Computed values

Calculations on C4H5CdN3O6 in P21/c, No. 14 with r2SCAN+rVV10 yield a number of electrons in occupied 4d states per Cd atom of 10, an occupied Cd 4d band center relative to the valence band maximum of -5.57 eV, a number of electrons in occupied 2p states per C atom of 2.1, an occupied C 2p band center relative to the valence band maximum of -5.82 eV, a number of electrons in occupied 2p states per O atom of 4.9 and an occupied O 2p band center relative to the valence band maximum of -2.87 eV.

With DFT (LDA), we obtain for Fe2PtPdNi4 in P4/mmm, No. 123 a min. optical phonon freq. at Γ (imag. as negative) of 121.8 cm^-1.

Calculations on Yb3SbIBr2 in P4/mmm, No. 123 with r2SCAN+rVV10 yield a number of electrons in occupied 5d states per Yb atom of 1.4, a number of electrons in occupied 4f states per Yb atom of 13.9, a barycentre of the filled part of the Yb 4f band referenced to the Fermi energy of -0.26 eV, a number of electrons in occupied 5s states per Sb atom of 1.3, a barycentre of the filled part of the Sb 5s band referenced to the Fermi energy of -9.76 eV and a number of electrons in occupied 5p states per Sb atom of 3.9.

Calculations on RhPtNiGa in F-43m, No. 216 (ε_biax = +2.25% in the (110) plane) with PBEsol+DMFT yield a largest paramagnetic-state d-shell local moment at long times of 0.669 μ_B, a largest instantaneous d-shell magnetic moment of 1.182 μ_B and a m*/m_band of 2.257.

Calculations on Sb2Te5 in Fdd2 with BLYP yield a volume per atom of 47.8 Å3/atom.

With HSE06 + spin-orbit coupling, we obtain for conduction electrons in LiSrTa2O6(OH) in Ama2, No. 40 a Seebeck coefficient (1e+18 cm⁻³ doping, 900 K) of -576 uV/K, a Seebeck coefficient (1e+19 cm⁻³ doping, 900 K) of -378 uV/K and a Seebeck coefficient (1e+20 cm⁻³ doping, 900 K) of -183 uV/K.

Calculations on Y2TaPdS6 in P21/c, No. 14 with r2SCAN+rVV10 yield a volume per atom of 20.2 Å3/atom.

Calculations on Ti3Ta2Mo3 in Immm with DFT (r2SCAN) yield a colour parameter L* of 80, an a* value of 0.00, a b* (CIELAB color) of 3 and a C*_ab of 3.

Calculations on B6As in Pmna, No. 53 with hybrid DFT (HSE06) yield a calculated minimum vertical gap between the valence and conduction bands of 1.79 eV. Experiment gives B6As (R-3m) a smallest direct gap of 3.46 eV (film, room-temperature spectroscopic ellipsometry).

Calculations on AlB4N4P in R3m, No. 160 (sheared by +2.4% between the [11-20] and [1-100] axes) with DFT-PBEsol yield a DOS near E_F (about ±0.2 eV) of 0.050 states/eV per atom, an elastic strain energy of 2.217 meV atom⁻¹ and a shear component of the stress tensor of 4.058 GPa.

Calculations on Gd3BS6 in Cmc21, No. 36 with DFT (r2SCAN) yield a volume per atom of 22.1 Å3/atom.

Calculations on TaAl in P21/m, No. 11 with DFT (r2SCAN) yield a ΔH_f of -0.28 eV per atom. In experiments on TaAl (phase not stated), the formation enthalpy is -19.2 kcal/mol (298 K).

With r2SCAN + spin-orbit coupling, we obtain for MnRh4In3 in P4/mmm, No. 123 a Rh orbital magnetic moment (spin quantization axis along a) of 0.002 μ_B.

With DFT (r2SCAN), we obtain for Ti5VGa3 in P63/mcm a minimum titanium–gallium bond distance d_min of 2.59 Å, a smallest titanium–titanium separation d_min of 2.70 Å and a smallest vanadium–vanadium separation d_min of 2.70 Å.

With r2SCAN+rVV10 with HSE06 band edges, we obtain for a pyrochlore-type La2Zr2O7(110)/NaCl-type LiI(110) stack a valence-band offset (film minus the substrate) of -1.35 eV and a conduction-band offset (film minus the substrate) of -0.762 eV.

With hybrid DFT (HSE06), we obtain for the (001) K2NaFeO3 surface in Cmme, No. 67 (terminated by half a layer of Na over K, from the bulk band edges) a VBM depth below vacuum of 3.18 eV.

With DFT (r2SCAN), we obtain for Pr3Sb5O12 in I-43m, No. 217 (evaluated at temperature T = 300 K) a cubic anharmonicity of the forces at classical thermal amplitudes as a percentage of the harmonic term of 16, a four-phonon share of heat-carrying phonon scattering in per cent of 17 and a percent of lattice heat conduction due to interband phonon tunneling of 33.

Calculations on a-In2O3–Ga2O3–HfO2 (49.5 mol% In2O3, 33.9 mol% Ga2O3, 16.5 mol% HfO2) with r2SCAN+rVV10 (remark: a learned potential made the glass) yield a Cahill-Watson-Pohl minimum thermal conductivity at T = 300 K of 0.93 W/m·K, a high-temperature minimum thermal conductivity (Cahill model) of 1.0 W/m·K, a longitudinal sound velocity of 4.97 km/s and a transverse elastic wave velocity of 2.57 km/s.

Calculations on Ta5Si in Cmmm, No. 65 with DFT (r2SCAN) yield a ħω_ph at 50% of cumulative ρ(77 K) of 13 meV.

Calculations on a random alloy of Al0.75Sc0.25F3 in R-3c with DFT (r2SCAN) yield an E_mix of 16.4 meV atom⁻¹, a symmetric Margules parameter W of 0.350 eV per shared site, a crystal density of 3.16 g cm⁻³ and a unit-cell volume increase over the Vegard value of -2.6 %.

With DFT (r2SCAN), we obtain for Cr2CoIr in I4/mmm, No. 139 a DOS at E_F with SOC of 1.04 per eV per atom and a cohesion energy calculated with SO coupling of 4.52 eV per atom.

With r2SCAN shifted to the HSE06 gap, we obtain for InSbO4 in I41md a long-wavelength refractive index of 1.97, a high-frequency relative permittivity of 3.89, an index of refraction at 589 nm of 2.03, a long-wavelength birefringence of 0.077, a birefringence at a wavelength of 589 nm of 0.062 and a photon energy hν at the 1 per micron onset of direct absorption of 2.75 eV.

Calculations on positive charge carriers (holes) in wurtzite CdTe in P63mc, No. 186 with r2SCAN + spin-orbit coupling (remark: The undoped crystal's own electrons and holes change the coefficient by 10 μV/K or more up to 10¹⁸ per cm³ at 900 K, and the second set's often at heavier doping and lower temperature too. Those values hang on the gap, and on giving electrons and holes the same relaxation time. r2SCAN usually makes a gap too narrow. HSE06 gives these bands a gap of 1.32 eV) yield a maximum power factor per unit relaxation time (PF/τ) at 300 K of 5.2 ×10¹⁰ W/(m K² s), a maximum power factor per unit relaxation time (PF/τ) at 600 K of 15 ×10¹⁰ W/(m K² s) and a maximum power factor per unit relaxation time (PF/τ) at 900 K of 26 ×10¹⁰ W/(m K² s).

With DFT (r2SCAN), we obtain for the (0001) Ca2Rh3Ge surface in R-3m, No. 166 a surface energy σ of 1.30 J/m².